DFT results

ordered GeS0.5Te0.5(010) surface in P2_1/m, d_slab = 8.0 Å; HSE06; surface ionization energy 5.0 eV
RbUI4 in C2/m; r2SCAN+rVV10; layer spacing in the crystal 6.65 Å; shortest contact between layers 4.10 Å
Mo0.5W0.5Te2 on PtSe2; r2SCAN+rVV10 with HSE06 band edges (remark: this method failed a lab check: barrier for holes); hole barrier from the lower sheet into the upper -0.782 eV
C6H6O2S in P21/c; r2SCAN+rVV10; energy above hull 239 meV/atom; cohesive energy 4.83 eV/atom; density 1.57 g/cm³
Yb in P6_3/mmc; r²SCAN; electrons per atom (filled shells, Yb 5d) 1.5; band centre from the Fermi level (filled shells, Yb 5d) -1.19 eV; electrons per atom (filled shells, Yb 4f) 13.8; band centre from the Fermi level (filled shells, Yb 4f) -0.37 eV
Ga1 Ru5 Ti4 in P4/mmm; r²SCAN; mean Bader basin volume (Ti) 9.0 Å³; mean Bader basin volume (Ru) 18.9 Å³; mean Bader basin volume (Ga) 11.6 Å³
PmCmV2O8 in I-4m2; r²SCAN; mean electron effective mass 1.10 m_e
O8 P2 Pb1 Zr1 in C2/m; r²SCAN; field gradient Vzz (Pb) -15.8 ×10²¹ V/m²; field gradient's asymmetry (Pb) 0.67; field gradient Vzz (Zr) -8.38 ×10²¹ V/m²; field gradient's asymmetry (Zr) 0.26; quadrupole coupling size (Zr) 35.7 MHz; highest NQR line (Zr) 10.6 MHz
Cu4 Ga1 Ni1 in C2/m; r²SCAN; permittivity at 633 nm (ε1) -12; permittivity at 633 nm (ε2) 17
Al1 O5 Sc1 Ti1 in P-1; r²SCAN; formation energy -3.4 eV/atom
Au2 Ba3 Sr2 in C2/m; r²SCAN; formation energy -0.5 eV/atom
Au1 Cu14 Zn1 in Amm2; r²SCAN; electrons per atom (filled shells, Cu 3d) 9.8; band centre from the Fermi level (filled shells, Cu 3d) -2.98 eV; electrons per atom (filled shells, Au 5d) 9.7; band centre from the Fermi level (filled shells, Au 5d) -5.58 eV; electrons per atom (filled shells, Zn 3d) 10; band centre from the Fermi level (filled shells, Zn 3d) -7.84 eV
higher manganese silicide Mn4Si7, -1.6% strain applied along the [001] axis; HISS; computed band gap 1.6 eV; vs experiment: unstrained Mn4Si7 (P-4c2): band gap 0.6 eV (from intrinsic conduction above 500 C, compositions MnSi1.73 to MnSi1.75)
Ag2Cr2VS6 in C2/m; r²SCAN; volume 20 Å³/atom
Cu1 O2 Se1 Sr2 in P4/mmm; r²SCAN; energy above hull 24 meV/atom; cohesive energy 4.70 eV/atom; density 5.46 g/cm³
double perovskite Ca2ScTaO6; HSE06; computed least direct gap 5.46 eV
Ti5Ni3 in P4/mmm; r²SCAN; density of states within about 0.2 eV of the Fermi level 0.973 states/eV per atom
Cl6 Pa1 Zn1 in C2/m; r2SCAN+rVV10; site moments (Pa) 0.92 μB
HgCd2Te3 in Cc; r2SCAN+rVV10; lattice thermal conductivity along a at 300 K by the Boltzmann equation in r2SCAN 0.90 W/(m K); lattice thermal conductivity along b at 300 K by the Boltzmann equation in r2SCAN 0.80 W/(m K); lattice thermal conductivity along c at 300 K by the Boltzmann equation in r2SCAN 0.92 W/(m K); free path beyond which half of the heat is carried at 300 K by the Boltzmann equation in r2SCAN 43.1 nm; mean lattice thermal conductivity with one isotope of each element at 300 K by the Boltzmann equation in r2SCAN 0.87 W/(m K); share of the heat-carrying phonons' scattering that is by four-phonon collisions at 300 K by the Boltzmann equation in r2SCAN 33.6 %
Bi2Si3O9 in P63/m, +1.2% uniaxial strain along [1-100]; r²SCAN; hole mass (harmonic mean over directions) 2.030 m_e; energy relative to the unstrained cell 0.624 meV/atom; uniaxial stress, positive in tension 1.450 GPa
CsCdAsCl6 in P312; r2SCAN+rVV10; nearest neighbours (As–Cl) 2.51 Å; nearest neighbours (Cd–Cl) 2.62 Å; nearest neighbours (Cs–Cl) 3.42 Å
Ca1 Co4 La1 P4 in P4/mmm; r²SCAN; elastic constant (C11) 255 GPa; elastic constant (C12) 39.8 GPa; elastic constant (C13) 76.7 GPa; elastic constant (C33) 110 GPa; elastic constant (C44) 84.2 GPa; elastic constant (C66) 85.2 GPa
alpha-FeF3; r2SCAN+U; bulk modulus 25 GPa; vs experiment: bulk modulus 14 GPa (time-of-flight neutron powder diffraction to 8.28 GPa)
Ba1 F2 Mn1 O4 P1 in P2_1/c, for T = 300 K; r2SCAN+U; median speed (heat carriers along the worst direction) 1.9 km/s; median lifetime (heat carriers along the worst direction) 4.7 ps
Ba2 O5 Te1 in C2; r²SCAN; electron density of states mass 0.60 m_e; effective density of conduction states at 300 K 1.2e+19 per cm³; distance to the next conduction band 2.05 eV; hole mass 3.9 m_e; hole density of states mass 9.3 m_e; effective density of valence states at 300 K 7.1e+20 per cm³
C4H12CaO10 in P-1; r2SCAN+rVV10 shifted to the HSE06 gap; refractive index at long wavelengths 1.56; electronic permittivity 2.43; refractive index at 589 nm 1.57; birefringence at long wavelengths 0.112; birefringence at 589 nm 0.117; Abbe number 64
Ca2 S4 Th1 in Cmmm; r²SCAN; formation energy -2.3 eV/atom
O8 P2 Tl1 W1 in P-1; r2SCAN+U; energy above hull 9 meV/atom; density 5.41 g/cm³
B3 Li2 Mg1(11-20) surface in P6_3/mmc; r2SCAN+rVV10; surface energy 1.1 J/m2
UMo2O8 in Pban; HSE06; computed band gap 1.1 eV
Li4 O6 Pt1 Si1 in C2; r²SCAN; energy above hull 38 meV/atom; cohesive energy 4.88 eV/atom; density 5.70 g/cm³; formation energy with spin-orbit coupling -2.083 eV/atom
PtTeS on Mo0.75W0.25Se2; HSE06 with r2SCAN's spin-orbit shift; computed lower sheet's gap 1.78 eV; computed upper sheet's gap 1.23 eV